Computed values

According to DFT (r2SCAN), Pt$_{5}$HgP (P4/mmm, No. 123) has a volume of 15.9 Å³ per atom.

At the DFT (r2SCAN) level, CrNi4 (I4/m) shows a volume of 10.8 Å³ per atom.

At the r2SCAN+rVV10 level, Ti$_{3}$NbTl$_{2}$C$_{2}$ (P3m1, No. 156) shows a volume of 15.3 Å³ per atom.

According to DFT (r2SCAN), PtAl$_{2}$ (Pnma, No. 62) has a volume of 15.4 Å³ per atom. As measured, PtAl2 (Fm-3m) has a volume of 17.20 Å³/atom (diffraction).

At the HISS level, Li$_{2}$AgZn (P4/mmm, No. 123) (under 6 GPa) shows a volume of 13.9 Å³ per atom.

According to SevenNet-0 (machine-learned potential), Ga$_{7}$P$_{6}$Sb (R3m, No. 160) has a volume of 21.9 Å³ per atom.

According to DFT (r2SCAN), Fe$_{6}$Al$_{2}$C (I4/mmm, No. 139) has a volume of 11.4 Å³ per atom.

At the DFT (r2SCAN) level, Rb2SrCd2O4 (C2/m) shows a volume of 19.9 Å³ per atom.

According to hybrid DFT (HSE06), AgGaTe2 (I-42d) has a volume of 30.8 Å³ per atom. As measured, AgGaTe2 (I-42d) has a volume of 29.51 Å³/atom (diffraction).

According to DFT (r2SCAN), Cs$_{3}$PmV$_{2}$O$_{8}$ (P-3m1, No. 164) has a volume of 19.7 Å³ per atom.

According to HSE06+D3, chalcopyrite CuAlS$_{2}$ (I-42d, No. 122) has a volume of 17.9 Å³ per atom. Experiment gives it a volume of 18.38 Å³/atom (diffraction).

According to DFT (r2SCAN), TiMnFe$_{2}$ (P4/mmm, No. 123) has a volume of 13.2 Å³ per atom.